Sc2PN (P4/mmm, #123) by DFT-PBEsol -> volume 14.8 A^3/atom
antiperovskite SnBa3O, at p = 2 GPa by DFT (r2SCAN) -> volume 31.2 A^3/atom [expt.: SnBa3O (Pm-3m) at ambient pressure: volume = 32.34 Å³/atom (diffraction)]
YbEuI4 (P2/m, #10) by r2SCAN+rVV10 -> volume 41.2 A^3/atom
Cu2UO2(PO4)2 (C2/m) by r2SCAN+U -> volume 13.0 A^3/atom
Y4Ge3S12 (R3c, #161) by DFT (r2SCAN) -> volume 21.7 A^3/atom
Ir2Ce (Fd-3m, #227) by HSEsol -> volume 18.1 A^3/atom
NaAg2Cl3 (Immm) by DFT (LDA) -> volume 20.9 A^3/atom
Rh3Sc (Pm-3m, #221) by PET-OMATPES (a learned potential that was trained on r2SCAN), at its own relaxed structure and not DFT's -> volume 14.8 A^3/atom [expt.: volume = 14.83 Å³/atom (diffraction)]
MgTa2O6 (magnesium tantalate) (C2/m, #12) by DFT-PBEsol -> volume 12.3 A^3/atom [expt.: MgTa2O6 (P42/mnm): volume = 11.38 Å³/atom (diffraction)]
AlInAuAgS2Se2 (C2, #5) by DFT (r2SCAN) -> volume 24.4 A^3/atom
C15H15NO4 (P-1, #2) by r2SCAN+rVV10 -> volume 9.0 A^3/atom
Sc2Be3C3 (P63/mmc) by r2SCAN+rVV10 -> volume 9.5 A^3/atom
B2NP (I-42d, #122), -2.4% equibiaxial strain in (001) by SevenNet-l3i5 (machine-learned potential) -> volume 8.3 A^3/atom
3R-CuCNS, -3% equibiaxial strain in (10-10) by DFT (r2SCAN) -> volume 16.6 A^3/atom [expt.: unstrained CuCNS (Pbca): volume = 16.53 Å³/atom (diffraction)]
BiBa2NaSe (P6_3/mmc, #194) by DFT (r2SCAN) -> volume 36.6 A^3/atom
AlTlZnS4 (I-4, #82) by DFT (r2SCAN) -> volume 22.8 A^3/atom